First-principles data

- orthorhombic ordered Cd₀.₅Hg₀.₅S (Pmc2₁, No. 26): hybrid DFT (HSE06) formation energy from the elements -0.52 eV per atom
- monoclinic Ga₂InBa₂As₄ (C2/m, No. 12): r2SCAN+rVV10 size of the In NMR quadrupolar coupling CQ 279 MHz, highest-frequency In NQR line 46.5 MHz, Vzz(Ga) -4.78 ×10²¹ V/m², ηQ(Ga) 0.95, size of the Ga NMR quadrupolar coupling CQ 19.8 MHz, highest-frequency Ga NQR line 11.3 MHz
- L12 Pd₃Ti (Pm3̄m, No. 221), at 600 K: DFT (r2SCAN) frequency at which the normalised accumulated lattice thermal conductivity for 100 nm crystallites reaches 50% 105 cm-1, frequency at which the normalised accumulated lattice thermal conductivity for 100 nm crystallites reaches 90% 173 cm-1
- EuZn2Si2O7 (Cmcm): DFT (r2SCAN) number of 5d electrons per europium atom in filled states 0.7, europium 5d band centre (filled states only, Fermi level at zero) -6.97 eV, number of 4f electrons per europium atom in filled states 7.0, number of 3d electrons per zinc atom in filled states 9.9, zinc 3d band centre (filled states only, Fermi level at zero) -8.05 eV
- huntite (CaMg₃C₄O₁₂), interstitial H: DD-RSH-CAM transition level (+1/−1) above Ev 5.76 eV, transition level (+1/−1) below Ec 4.38 eV
- rhombohedral TmTlTe₂ (R3̄m, No. 166): r2SCAN+rVV10 bulk modulus 38 GPa
- defect chalcopyrite Ga₂MnSe₄, -0.5% uniaxial strain along [001]: DFT (PBEsol) volume 24.2 A^3/atom; vs observed: unstrained Ga2MnSe4 (I-4): volume 24.76 Å³/atom (diffraction)
- rhombohedral SiAs₂Te₄ (R3̄m, No. 166): HSE06 + spin-orbit coupling intrinsic σ/τ at 300 K 2.0 ×10¹⁸ per Ω m s, intrinsic σ/τ at 600 K 8.5 ×10¹⁸ per Ω m s
- hexagonal ZnRhBa₂ (P6₃/mmc, No. 194): r2SCAN+rVV10 bulk modulus 21 GPa
- monoclinic Ag₂Pt₃Pd₃ (C2/m, No. 12): DFT (r2SCAN) average QTAIM atomic volume of Pd 14.9 Å³, average QTAIM atomic volume of Pt 17.0 Å³, average QTAIM atomic volume of Ag 14.5 Å³
- stannite-type SnCdCu₂Se₄: PBEsol+D3 (remark: doubtful: it includes the strain energy of another functional's geometry) formation energy from the elements -0.32 eV per atom
- orthorhombic Ni₃VSe₄ (Imm2, No. 44): DFT (r2SCAN) formation energy from the elements -0.46 eV per atom
- trigonal Mn₂Ba₄NaO₉ (P321, No. 150): r2SCAN+U Bader partial charge averaged over Na sites 0.86 e, Bader partial charge averaged over Ba sites 1.57 e, Bader partial charge averaged over Mn sites 1.96 e, Bader partial charge averaged over O sites -1.23 e
- monoclinic RuSbO₄ (P2₁/c, No. 14): r2SCAN shifted to the HSE06 gap calculated E_onset − Eg 0.09 eV, photon energy at which the direct absorption coefficient reaches 10 μm⁻¹ 2.22 eV, absorption coefficient at 589 nm from direct transitions 0.00 per μm, η_max of an ideal 0.5 μm thick solar cell (direct transitions only) 18.9 %
- YAB (YAl₃B₄O₁₂), Eu atom occupying an Y lattice site: r2SCAN with HSE06 band edges acceptor level (0/−1) above Ev 3.94 eV, acceptor level (0/−1) below Ec 3.43 eV
- monoclinic NpLiF₆ (C2/m, No. 12): r2SCAN+U formation energy from the elements -3.45 eV per atom
- hexagonal Zr₃GaN₂ (P6₃/mmc, No. 194): DFT (r2SCAN) absorptive part of the interband relative permittivity at 0.5 eV 49, absorptive part of the interband relative permittivity at 0.75 eV 49, absorptive part of the interband relative permittivity at 1 eV 36, absorptive part of the interband relative permittivity at 1.25 eV 37, absorptive part of the interband relative permittivity at 1.5 eV 34, absorptive part of the interband relative permittivity at 2 eV 26
- tetragonal SnIn₂ZnAs₄ (I4̄2m, No. 121): DFT (PBEsol) Hill-averaged shear modulus GH 28.69 GPa, E_Hill 73.94 GPa, elastic tensor component C11 82.80 GPa, elastic tensor component C12 45.73 GPa, elastic tensor component C13 45.82 GPa, elastic tensor component C33 84.65 GPa
- hexagonal ZnPt₃SrB (P6/mmm, No. 191): DFT (r2SCAN) volume-specific absorption cross-section σ_abs/V of a small sphere in H₂O (400–700 nm) 20 μm²/μm³, volume-specific absorption cross-section σ_abs/V of a small sphere in H₂O (700–1350 nm) 5.5 μm²/μm³
- Ca2YAgTe4 (P2/m): r2SCAN+rVV10 formation energy from the elements -1.44 eV per atom
- Zr8C4O (P-4m2), +1.5% biaxial strain in the (001) plane: SevenNet-0 (machine-learned potential) ΔE vs. the undeformed cell 7.062 meV/atom, mean in-plane stress σ∥ (positive = tensile) 4.758 GPa
- orthorhombic In₃Ca₂ (Fdd2, No. 43): DFT (r2SCAN) CIELAB lightness 85, a* value -1, yellowness (b*) 10, C* value in CIELAB color space 10
- monoclinic Sc₅AsTe₅ (C2/m, No. 12): r2SCAN+rVV10 reflectance (λ = 450 nm) 36 %, reflectance (λ = 550 nm) 35 %, reflectance (λ = 633 nm) 32 %, reflectance (λ = 650 nm) 32 %
- cubic PdCo₃N (Pm3̄m, No. 221): DFT (PBEsol) (remark: without LO-TO splitting) highest-frequency Γ mode without LO–TO splitting 577 cm-1
- rhombohedral InNa₂CsCl₆ (R3, No. 146): HISS calculated direct gap Eg,dir 5.923 eV, Hill-averaged shear modulus GH 6.22 GPa, E_Hill 16.39 GPa, elastic tensor component C11 23.84 GPa, elastic tensor component C12 11.17 GPa, elastic tensor component C13 9.51 GPa
- FeNi2PtN (P4/mmm): DFT (r2SCAN) N(EF) with SOC 0.53 per eV per atom, spin-orbit-corrected cohesive energy E_coh 4.89 eV per atom
- orthorhombic Ga₂NiLa₅ (Pbam, No. 55): DFT (r2SCAN) Vzz(Ni) 10.4 ×10²¹ V/m², ηQ(Ni) 0.02, size of the Ni NMR quadrupolar coupling CQ 40.9 MHz, highest-frequency Ni NQR line 20.4 MHz, Vzz(Ga) 1.85 ×10²¹ V/m², ηQ(Ga) 0.63
- tetragonal Sn₆Ru₄Mg (I4̄2m, No. 121): DFT (r2SCAN) shear modulus G 49.2 GPa, Young's modulus 130 GPa, Poisson's ratio ν 0.32, D_calc 8.26 g/cm3, B 121 GPa, universal anisotropy factor AU 0.42
- monoclinic TiTbO₃F (C2/m, No. 12): DFT (r2SCAN) volume 13.7 A^3/atom
- cubic GaAuMg (F4̄3m, No. 216): SevenNet-l3i5 (machine-learned potential) lowest q = 0 optical phonon frequency ν_opt (minus sign if imaginary) 114.8 cm-1
- TiS3 (Cmcm), electrons: r2SCAN + spin-orbit coupling (remark: The undoped crystal's own electrons and holes change the coefficient by 10 μV/K or more up to 10¹⁹ per cm³ at 600 K and up to 10²⁰ at 900 K, and the second set's often at heavier doping and lower temperature too. Those values, of which some even have their sign reversed, hang on the gap, and on giving electrons and holes the same relaxation time. r2SCAN usually makes a gap too narrow. HSE06 gives these bands a gap of 1.00 eV) peak relaxation-time-normalized power factor at 300 K 5.9 ×10¹⁰ W/(m K² s), peak relaxation-time-normalized power factor at 600 K 16 ×10¹⁰ W/(m K² s), peak relaxation-time-normalized power factor at 900 K 30 ×10¹⁰ W/(m K² s)
- monoclinic Pb₂O₂HI (C2/m, No. 12), electron transport: HSE06 + spin-orbit coupling Seebeck coefficient (1e+18 cm⁻³ doping, 600 K) -575 uV/K, Seebeck coefficient (1e+19 cm⁻³ doping, 600 K) -378 uV/K, Seebeck coefficient (1e+20 cm⁻³ doping, 600 K) -199 uV/K, Seebeck coefficient (1e+21 cm⁻³ doping, 600 K) -76 uV/K